* CaCP2 in R-3m, No. 166: DFT (LDA) formation energy per atom 0.07 eV per atom
* tetragonal magnesium difluoride: DFT (PBEsol) K_0 101 GPa; vs lab value: bulk modulus = 101.9 GPa (298 K, ultrasonic pulse superposition)